First-principles data

Crystal  Symmetry  System  Method  Result  experimental value
Y6SiAs2Se3  C2/m  -  r2SCAN  ε′(633 nm) 5.6; imaginary part of the dielectric function at 633 nm 6.1  -
Mg5TiZn6  Cmmm  (001) surface, ending in half a plane of Mg over 3 Zn  r2SCAN  E_vac − E_F 3.57 eV  -
La3Ni2PtSn3  P-62m  -  r2SCAN  Pt 5d electron count per atom (filled states) 8.9; band center ε_5d − E_F of occupied Pt states -3.93 eV; Sn 5s electron count per atom (filled states) 1.3; band center ε_5s − E_F of occupied Sn states -7.81 eV; Sn 5p electron count per atom (filled states) 2.7; band center ε_5p − E_F of occupied Sn states -2.86 eV  -
kosmochlor (NaCrSi2O6)  -  -  PBE0  average volume per atom 10.5 Å^3/atom  volume 10.50 Å³/atom (297 K, diffraction)